Crystal & Symmetry & Theory & Remark & E_form [eV per atom] & measured \\
\hline
NbTaP & Pnma, orthorhombic & r²SCAN & - & -0.82 & - \\
tetragonal Fe2B & I4/mcm & r²SCAN & - & -0.24 & formation enthalpy = -66.9 kJ/mol (at 298 K) \\
Na4Ce3NpS8 & R-3m & r²SCAN & - & -2.05 & - \\
LuY2LaO6 & P3m1, trigonal & HSE06 & - & -3.58 & - \\
BiIn2SbS6 & Pmn21, orthorhombic & PBEsol+D3 & doubtful: it includes the strain energy of another functional's geometry & -0.62 & - \\
Au2CaGe2 & I4/mmm, tetragonal & r2SCAN+rVV10 & - & -0.47 & - \\
MgCdGe2P4 & I-4 & SCAN & doubtful: it includes the strain energy of another functional's geometry & -0.27 & - \\
Zn3Au2Sc & P6/mmm, hexagonal & r²SCAN & - & -0.44 & - \\
HfZr3V8 & R3m & r²SCAN & - & 0.06 & - \\
CrNiMg14O16 & Pmmm, orthorhombic & r2SCAN+U & - & -2.84 & - \\
Mn2Tl3NaBr9 & P-3m1, trigonal & r2SCAN+U+rVV10 & - & -1.08 & - \\
Sr2Rh2Al & C2/c & r²SCAN & - & -0.54 & - \\
MgCsRbCl4 & I4mm, tetragonal & PBEsol & - & -2.02 & - \\
PtPd6Co & C2/m, monoclinic & r²SCAN & - & -0.02 & - \\
CuCd2MgO4 & R3m, rhombohedral & HSE06 & doubtful: it includes the strain energy of another functional's geometry & -1.23 & - \\
TiV2Sn & Ama2 & PBEsol & - & -0.16 & - \\